Computed values

[r2SCAN+rVV10] hexagonal MgMoN₂ (0001) on rhombohedral Sr₃V₂O₈ (0001): work of separation = 2.26 J/m², shortest interfacial contact distance = 2.08 Å, dipole-induced potential shift at the interface = 2.67 eV
[r2SCAN+U] potassium ferrite (Pna2₁): E_f = -1.72 eV atom⁻¹ [experiment: KFeO2 (Pbca): formation enthalpy = -691 kJ/mol (298 K, thermochemical tables)]
[HSE06 hybrid DFT] ZnPt₂LaSi (P4/nmm), Pt_Si⁰, 30-atom supercell: electronic DOS in a window of about ±0.4 eV centered on the Fermi energy = 0.491 states/eV per atom
[r2SCAN with HSE06 band edges] hafnium orthosilicate (I4₁/amd), Oᵢ, growth conditions most conducive to defect formation (remark: further charges may be stable): energy of defect formation with the Fermi level at the gap centre = 2.86 eV
[r2SCAN+rVV10] In₂SrSe₄ (Cccm), for T = 300 K: cubic-to-harmonic force ratio in percent at classical thermal displacements = 19, four-phonon percentage of the total scattering rate of heat-carrying phonons = 8, coherence contribution to lattice thermal conductivity in percent = 6
[r2SCAN meta-GGA] PtPdHfSc (F4̄3m): DOS at E_F = 0.76 per eV per atom
[r2SCAN meta-GGA] W₂InLaBa₃O₁₂ (R3m): electron effective mass m* = 2.50 m_0
[r2SCAN meta-GGA] Y2RuCu (P4/mmm): DOS at E_F = 0.67 per eV per atom
[HSE03] Ag₂ThBa₂Se₅(100) surface (C2/m), film 6.3 angstroms in thickness: computed E_g^dir = 1.082 eV
[r2SCAN meta-GGA] HoNiSb (F-43m), at 600 K: frequency below which phonons contribute 50% of κ_L in 100 nm grains = 79 cm-1, frequency below which phonons contribute 90% of κ_L in 100 nm grains = 146 cm-1
[r2SCAN meta-GGA] ZnNi₄La₂Si₃ (P4̄m2): modulus of elasticity in shear = 45 GPa, tensile modulus = 121 GPa
[r2SCAN meta-GGA] Au₂LaCa₂ (P2₁/m): volume-specific absorption cross-section σ_abs/V of a small sphere in H₂O (400–700 nm) = 37 μm²/μm³, volume-specific absorption cross-section σ_abs/V of a small sphere in H₂O (700–1350 nm) = 6.0 μm²/μm³
[mBEEF] Ti2TaV3C4 (P-3m1), at 16 GPa: magnetic moment per atom = 0.24 μB per atom
[r2SCAN+rVV10 with HSE06 band edges] trigonal GeO₂ (101̄0)/rhombohedral MgPdF₆ (0001) interface: valence band offset (GeO₂ relative to MgPdF₆) = 0.802 eV, conduction band offset (GeO₂ relative to MgPdF₆) = 2.00 eV
[r2SCAN meta-GGA] Zn₃LiKO₄ (Cm): shortest bond length from K to its first coordination sphere = 2.820 Å, maximum distance from K to its first-shell neighbors = 2.966 Å
[HSE06 hybrid DFT] InLaSe₂ (Amm2): computed minimum direct band gap = 0.76 eV, computed E_gap with SO coupling = 0.32 eV